At the r2SCAN level, PdRuF$_{6}$ (#163) shows an energy above hull of 7 meV/atom, a cohesive energy of 3.74 eV/atom and a density of 5.15 g/cm³.

At the WC level, S$_\text{O}$ (site 4 of 4) in SrVSi$_{2}$O$_{7}$ (#63) (1 in 28) shows a net spin moment of the cell of 4 μB and a largest spin moment on one atom of 1.009 μB.

According to PBEsol, Mn$_{3}$Sn (#225) (-4.5% uniaxial strain along [001]) (remark: not the ground state; doubtful) has a volume of 13 Å³/atom. In experiments on unstrained Mn3Sn (P63/mmc), the volume is 15.77 Å³/atom (diffraction).

According to HISS, a (100)-oriented ScZr$_{2}$Zn$_{5}$ surface (#139) (11.1 Å film) has a work function of 4.0 eV.

At the r2SCAN+rVV10 with HSE06 band edges level, F$_\text{Te}$ in CuGaTeSe (#9) shows a transition level above valence band (+1/-1) of 0.69 eV and a transition level below conduction band (+1/-1) of 0.67 eV.

At the r2SCAN level, TaVB$_{2}$ (#38) shows a nearest neighbours (B–B) of 1.83 Å, a nearest neighbours (V–B) of 2.30 Å and a nearest neighbours (Ta–B) of 2.34 Å.

At the r2SCAN level, Cd$_{2}$PbO$_{4}$ (#12) shows a lowest optical phonon at the zone centre (negative if imaginary) of 56.54 cm⁻¹.

According to r2SCAN+rVV10, ordered CsYbSb$_{0.5}$P$_{0.5}$ (#99) has an electrons per atom (filled shells, Cs 5p) of 5.9, a band centre from the Fermi level (filled shells, Cs 5p) of -11.07 eV, an electrons per atom (filled shells, Yb 5d) of 1.6, an electrons per atom (filled shells, Yb 4f) of 13.9 and an electrons per atom (filled shells, Sb 5s) of 1.5.

At the r2SCAN level, BaNb$_{2}$F$_{12}$ (#1) (remark: signs depend on the cell's orientation) shows a Pockels coefficient (r43) of 0.66 pm/V, a Pockels coefficient (r21) of 0.53 pm/V, a Pockels coefficient (r13) of -0.48 pm/V, a Pockels coefficient (r23) of 0.46 pm/V, a Pockels coefficient (r52) of -0.41 pm/V and a Pockels coefficient (r33) of 0.40 pm/V.

At the r2SCAN+rVV10 level, Ba$_{2}$SnSbP (#11) shows an energy above hull of 45 meV/atom, a cohesive energy of 3.84 eV/atom, a density of 4.86 g/cm³ and a formation energy with spin-orbit coupling of -0.989 eV/atom.

According to r2SCAN, Ta4SiC2 (Cmcm) has a states at the Fermi level per eV per atom of its element (Ta 5d) of 0.43, a states at the Fermi level per eV per atom of its element (Si 3p) of 0.093 and a states at the Fermi level per eV per atom of its element (C 2p) of 0.082.

At the r2SCAN level, a neutral Ge vacancy in Mg2SnGeN4 (Pmn21) (Ge-rich) shows a change of net moment of 0.0 μB.

According to r2SCAN, Cs$_{3}$PO$_{3}$S (#11) has a nearest neighbours (P–O) of 1.53 Å, a nearest neighbours (P–S) of 2.11 Å and a nearest neighbours (Cs–O) of 2.93 Å.

According to r2SCAN, Sc$_{3}$RhAl$_{3}$Sn$_{2}$ (#189) has a reflectance (450 nm) of 48 %, a reflectance (550 nm) of 47 %, a reflectance (633 nm) of 50 % and a reflectance (650 nm) of 52 %.

According to r2SCAN+rVV10 shifted to the HSE06 gap, Ba$_{4}$Hf$_{3}$S$_{10}$ (#139) has a calculated onset above band gap of 0.62 eV, an onset of direct absorption at 10 per μm of 2.62 eV, a direct absorption at 589 nm of 1.0 per μm and an efficiency of an ideal solar cell 0.5 μm thick by direct absorption of 15.9 %.

According to r2SCAN+rVV10 with HSE06 band edges, the MgPdF$_{6}$(01$\bar{1}$2) (R$\bar{3}$)/Ag$_{2}$GeO$_{3}$(010) (P2$_{1}$2$_{1}$2$_{1}$) heterointerface has a valence offset (film less substrate) of -2.96 eV and a conduction offset (film less substrate) of 0.04 eV.

At the HSE06 level, Ba$_{5}$Al$_{3}$F$_{19}$ (#87) shows a calculated least direct gap of 9.30 eV and a calculated band gap with spin-orbit coupling of 9.27 eV.

According to r2SCAN, Ca$_{8}$RhAu$_{2}$ (#12) has a unscreened plasma energy of free electrons of 2.97 eV, a least unscreened plasma energy over polarisations of 2.71 eV, a lowest plasmon of 9.53 eV, a plasmonic quality −ε1/ε2 at 633 nm of 0.91, a sunlight absorbed by an opaque piece of 35 % and a daylight through a 10 nm film of 47 %.

According to PBEsol, Ga$_{2}$Te$_{3}$ (#169) has a volume of 31 Å³/atom.

According to r2SCAN, ordered ZrAs$_{0.25}$P$_{0.75}$ (#166) has a nearest neighbours (Zr–P) of 2.61 Å and a nearest neighbours (Zr–As) of 2.76 Å.

At the r2SCAN level, CaGa (#62) shows an electrons per atom (filled shells, Ga 4s) of 1.4, a band centre from the Fermi level (filled shells, Ga 4s) of -6.00 eV, an electrons per atom (filled shells, Ga 4p) of 2.9 and a band centre from the Fermi level (filled shells, Ga 4p) of -1.66 eV.

According to GFN1-xTB (tight binding), ordered In$_{0.2}$Al$_{0.8}$P$_{0.6}$As$_{0.4}$ (#119) (on the lattice of InGa4P3As2) has a lowest optical phonon at the zone centre (negative if imaginary) of 32.21 cm⁻¹.

According to HSE06, TbH$_{2}$Br (#166) (remark: 4f levels left out) has a calculated least direct gap of 2.69 eV.

At the r2SCAN level, TlPHS3 (C2/m) shows an energy above hull of 9 meV/atom, a cohesive energy of 3.13 eV/atom, a density of 4.11 g/cm³ and a formation energy with spin-orbit coupling of -0.325 eV/atom.

According to r2SCAN+rVV10, a (102)-oriented Fe$_{5}$GeB$_{2}$ surface (#140) has a work function of 4.7 eV.

At the r2SCAN with spin–orbit coupling level, electrons in BaCaSiS4 (P21/m) shows a highest power factor over relaxation time (300 K) of 4.2 ×10¹⁰ W/(m K² s), a highest power factor over relaxation time (600 K) of 12 ×10¹⁰ W/(m K² s) and a highest power factor over relaxation time (900 K) of 23 ×10¹⁰ W/(m K² s).

At the DD-r2SCANH+SOC level, Ca2LaTaO6 (C2/m) (+2.25% shear strain between [100] and [010]) shows a calculated band gap of 6.0 eV.

At the PET-OMAD-S (machine-learned potential) level, Sc$_{2}$NbB$_{6}$ (#191) shows a lowest optical phonon at the zone centre (negative if imaginary) of 260.7 cm⁻¹.

According to WC, B2 RhIn (-3% biaxial strain in the (001) plane) has a density of states within about 0.2 eV of the Fermi level of 0.326 states/eV per atom and a mean Fermi velocity of 6.919 10⁵ m/s.

At the r2SCAN+U level, BaSrNiWO$_{6}$ (#216) shows a vibrational free energy (50 K) of 58 meV/atom, a vibrational free energy (100 K) of 56 meV/atom, a vibrational free energy (200 K) of 43 meV/atom, a vibrational free energy (298 K) of 23 meV/atom, a vibrational free energy (600 K) of -78 meV/atom and a vibrational free energy (1000 K) of -267 meV/atom.

At the HSE06+D3 level, InSbS$_{3}$ (#62) shows a net moment of 0.0 μB/atom.

At the r2SCAN level, Sr3Ag7Al2 (R-3m) shows a field gradient Vzz (Al) of -1.27 ×10²¹ V/m², a field gradient's asymmetry (Al) of 0.00, a quadrupole coupling size (Al) of 4.50 MHz and a highest NQR line (Al) of 1.35 MHz.